Simulation summary

Bi<sub>2</sub>GeO<sub>5</sub> in Cmc2<sub>1</sub>, no. 36 / r²SCAN+rVV10 / volume 14.3 Å³ per atom [expt.: volume 14.46 Å³/atom (diffraction)]
AlTa<sub>3</sub>B<sub>4</sub> in Pmmm, no. 47 / r2SCAN meta-GGA / volume 10.8 Å³ per atom
CoYLa in Immm, no. 71, at a pressure of 2 GPa / DFT (PBEsol) / volume 23.7 Å³ per atom
Sc4BiSb3Te4 in I4mm / HISS / volume 27.4 Å³ per atom
BiAg<sub>2</sub>IO<sub>6</sub> in C2/m, no. 12 / r²SCAN+rVV10 / volume 13.4 Å³ per atom
Nb<sub>6</sub>C in P-31m, no. 162 / DFT-LDA / volume 16.3 Å³ per atom
AlTi<sub>5</sub> in Cmmm, no. 65 / HSE06 hybrid DFT / volume 16.8 Å³ per atom
C40 NbSi2 in P6422 / r2SCAN meta-GGA / volume 14.6 Å³ per atom [expt.: volume 14.60 Å³/atom (diffraction)]
In<sub>2</sub>SeS<sub>2</sub> in P-3m1, no. 164 / r²SCAN+rVV10 / volume 23.6 Å³ per atom
Hf3VSi2 in Cmmm / MS0 / volume 16.9 Å³ per atom
ZrScN<sub>2</sub> in R-3m, no. 166 / r2SCAN meta-GGA / volume 11.7 Å³ per atom
AuBO<sub>3</sub> in P2<sub>1</sub>/c, no. 14, without spin polarization / r2SCAN meta-GGA / volume 12.7 Å³ per atom
Np<sub>3</sub>NiO<sub>10</sub> in P-1, no. 2 / r2SCAN meta-GGA / volume 14.0 Å³ per atom
Rb<sub>2</sub>CdSe<sub>2</sub>O<sub>6</sub> in R-3m, no. 166 / r2SCAN meta-GGA / volume 17.1 Å³ per atom [expt.: volume 17.07 Å³/atom (298 K, diffraction)]
Au<sub>2</sub>NiCo<sub>3</sub>Mn<sub>2</sub>N in Fmm2, no. 42 / MACE-MPA-0 (machine-learned potential) / volume 12.3 Å³ per atom
SnNi<sub>2</sub>Ca in Pmma, no. 51 / r2SCAN meta-GGA / volume 18.2 Å³ per atom
Ga<sub>2</sub>ZrHf in Amm2, no. 38 / r2SCAN meta-GGA / volume 18.9 Å³ per atom
AuCeGe in P6<sub>3</sub>mc, no. 186 / r2SCAN meta-GGA / volume 23.2 Å³ per atom [expt.: volume 22.79 Å³/atom (diffraction)]
Zr<sub>4</sub>CN<sub>2</sub> in I4/mmm, no. 139 / PET-OMat-S (machine-learned potential) / volume 14.2 Å³ per atom
Pt5AlSi in P4/mmm / optB88-vdW / volume 15.6 Å³ per atom
Al<sub>2</sub>Ag<sub>3</sub>La<sub>3</sub> in Cm, no. 8 / r2SCAN meta-GGA / volume 24.8 Å³ per atom
Rb3LiU3S8 in R-3m / r²SCAN+rVV10 / volume 28.5 Å³ per atom
Ti<sub>3</sub>Al (trititanium aluminide) in Pmmn, no. 59 / DFT (PBEsol) / volume 16.2 Å³ per atom [expt.: Ti3Al (P63/mmc): volume 16.72 Å³/atom (300 K, diffraction)]
Ta5Si2.25Ga0.75 in I4/mcm, random alloy / r2SCAN meta-GGA / volume 16.0 Å³ per atom
monoclinic Y4TeSeS2 in No. 10 / r2SCAN meta-GGA / volume 23.9 Å³ per atom
AgC<sub>6</sub>F<sub>5</sub> (pentafluorophenylsilver) in Cmcm, no. 63 / r²SCAN+rVV10 / volume 12.5 Å³ per atom [expt.: volume 13.15 Å³/atom (173 K, diffraction)]
RhBa<sub>4</sub>AsBrCl in P2/m, no. 10, uniaxial strain ε = +2% along [010] / r2SCAN meta-GGA / volume 36.3 Å³ per atom
Mo<sub>4</sub>Mg<sub>3</sub>CaO<sub>16</sub> in C2, no. 5 / DFT (PBEsol) / volume 11.3 Å³ per atom
LaSr<sub>2</sub>LiSe<sub>4</sub> in P2/m, no. 10 / DFT-LDA / volume 26.9 Å³ per atom
TcAgLiBr<sub>6</sub> in P-31c, no. 163 / r²SCAN+rVV10 / volume 25.6 Å³ per atom
tolovkite (IrSbS) in P213 / r²SCAN+rVV10 / volume 18.5 Å³ per atom [expt.: IrSbS (Pca21): volume 18.23 Å³/atom (diffraction)]
Pd<sub>3</sub>MgTe<sub>6</sub> in P-31m, no. 162 / DFT (PBEsol) / volume 23.9 Å³ per atom